r2SCAN+U gives NiTi₂O₅ in Cmcm, #63 (remark: without LO-TO splitting) a maximum zone-center phonon frequency (no LO-TO splitting) of 789 cm^-1.
r2SCAN+rVV10 predicts that Pb₂AuI₇ in P1̄, #2 has a cell volume per atom of 38 Å³/atom.
N12 predicts that ordered Ge₀.₅SiSn₀.₅C in P6₃mc, #186 (remark: doubtful) has a D(E) averaged from about 0.4 eV below to about 0.4 eV above EF of 0.126 states/eV per atom.
DFT (r2SCAN) predicts that a self-trapped electron polaron in Tb₃CuSiSe₇ in P6₃, #173 (remark: no self-trapped carrier was found) has a self-trapping energy of 0.00 eV.
hybrid DFT (HSE06) predicts that N on O's site in Dy2OS2 in Pnma (remark: 4f levels left out) has a (-/0) thermodynamic transition level above the valence band edge of 0.68 eV and a (-/0) thermodynamic transition level below the conduction band edge of 2.45 eV.
r2SCAN+U+rVV10 gives TlPuVCl₆ in P3̄1c, #163 an energy above the hull (EAH) of 66 meV/atom, a mass density of 4.39 g cm⁻³ and a formation energy per atom including spin-orbit coupling of -1.796 eV per atom.
r2SCAN+rVV10 gives C₁₄H₁₄AgClN₄O₆ in C2/c, #15 a conduction-band density-of-states effective mass of 3.1 m₀, an effective DOS Nc (T = 300 K) of 1.4e+20 cm⁻³, a ΔE to next CB of 0.00 eV, an effective mass of a hole (m*h) of 40 m₀, a DOS effective mass m*_DOS (holes) of 16 m₀ and a valence-band effective DOS at room temperature of 1.6e+21 cm⁻³.
DFT (r2SCAN) gives Hf₄GeAs in P4/mcc, #124 a first-neighbor distance r(As–As) of 2.68 angstrom, a first-neighbor distance r(Ge–Ge) of 2.68 angstrom and a minimum hafnium–germanium bond distance d_min of 2.81 angstrom.
r2SCAN+U predicts that CuCo₂O₄H in P321, #150 has a shear modulus of elasticity of 72 GPa and an elastic modulus of 192 GPa.
DFT (r2SCAN) predicts that AgCu2MnS4 in I-42m has a λ_dip (reflectance) of 670 nm and a reflectivity at the dip of 8 %.
DFT-PBEsol gives SrRhP in P6̄m2, #187 a D(E) averaged from about 0.2 eV below to about 0.2 eV above EF of 0.849 states/eV per atom.
r2SCAN with spin-orbit coupling gives Tl₂ThTe₃ in C2/m, #12 (temperature: 300, doping: 20) a transport effective mass of electrons for n = 10²⁰ cm⁻³ at room temperature of 1.38 m₀, a (S²σ)_max for electron doping (CRTA, τ = 10 fs, T = 300 K) of 13.1 μW/(cm K²), a doping-optimised n-type power factor along the most favourable axis at room temperature for a 10 fs scattering time of 17.3 μW/(cm K²), a conductivity effective mass at a hole concentration of 10²⁰ cm⁻³ and 300 K of 0.51 m₀, a peak thermoelectric power factor (PF) for holes at room temperature with a constant relaxation time of 10 fs of 2.4 μW/(cm K²) and a maximum p-type power factor along the best axis at room temperature (τ = 10 fs) of 18.9 μW/(cm K²).
DFT (r2SCAN) predicts that PbBr₂ (lead(II) bromide) in Fm3̄m, #225 has a relative energy E_rel of the rutile-type polymorph of -13 meV/atom.
optB88-vdW predicts that CuAl2O4 in Fd-3m has a cell volume per atom of 10 Å³/atom. When it is measured, the volume is 9.40 Å³/atom (diffraction).
r2SCAN+U gives Na₃Li₃Cu₄CoF₂₁ in P1, #1 a maximum local magnetic moment of 3.12 Bohr magnetons, a magnetization of 0.00 T and an energetic preference for ferromagnetism over the lowest-lying alternative ordering of -80 meV per magnetic atom.
DFT (r2SCAN) predicts that Zr₂IrIn in P4/mmm, #123 has a magnitude of e²qQ/h at the In site of 254 MHz and a highest pure quadrupole resonance frequency of indium of 42.3 MHz.
r2SCAN+rVV10 with HSE06 band edges gives Br replacing S (BrS) in Pd₃P₂S₈ (palladium thiophosphate) in P3̄m1, #164 (site 2d at 1/3 2/3 0.6) (remark: further charges may be stable) a zero-phonon line energy E_ZPL for capture of a hole by the defect with charge -1 of 1.85 eV, a relaxation energy for hole capture in charge state -1 of 0.51 eV, a mean phonon energy Eph for capture of a hole by the -1 charge state of 22 meV, a lower limit on the Huang–Rhys factor for hole capture by a center of charge -1 of 23.4, a crossing-point barrier for nonradiative multiphonon hole capture by the center in charge state -1 of 0.87 eV and a luminescence peak if a centre of charge -1 captures a hole radiatively of 1.34 eV.
DFT (r2SCAN) gives the Pt 4f photoelectron line of Hf₂Pt₉In in P4/mmm, #123 (reference: platinum, in space group 225) a binding energy EB (EF = 0) of 71.53 eV, a BE shift of 0.46 eV, an initial-state contribution to the core-level shift of -0.03 eV and a final-state screening contribution to the chemical shift of 0.49 eV.
MACE-MPA-0 (machine-learned potential) gives Ba₃CaSi₂O₉ in P3̄m1, #164 a frequency of the lowest Γ-point optical mode (negative values denote imaginary frequencies) of -314.8 cm^-1.
DFT (r2SCAN) predicts that SrRhTeO₆ in P312, #149 has an energy above the hull (EAH) of 9 meV/atom, an energy of cohesion of 4.57 eV per atom, a mass density of 5.42 g cm⁻³ and a formation energy per atom including spin-orbit coupling of -1.612 eV per atom.
r2SCAN+SOC gives K₂NbRuO₆ in P4/mmm, #123 a net spin moment of 0.3 Bohr magnetons per atom.
DFT (r2SCAN) gives olivine NaYGeO₄ (at 600 K) a median mean free path Λ of thermal energy carriers of 13 nm, a median group speed of heat-conducting phonon modes of 3.0 km s⁻¹ and a median heat-carrier lifetime of 4.1 ps.
DFT-PBEsol gives Cs₂AuCl in P4/mmm, #123 a frequency of the lowest Γ-point optical mode (negative values denote imaginary frequencies) of 41.09 cm^-1, an average high-frequency dielectric constant of 4.160, an orientationally averaged refractive index in the long-wavelength limit of 2.039 and a signed birefringence (nε − nω) of -0.118.
r2SCAN+rVV10 gives amorphous indium-arsenic-sulfur (15 at.% In, 27 at.% As and 58 at.% S) (remark: a learned potential made the glass) a high-frequency dielectric constant ε∞ of 6.80 and a static relative permittivity of 14.2.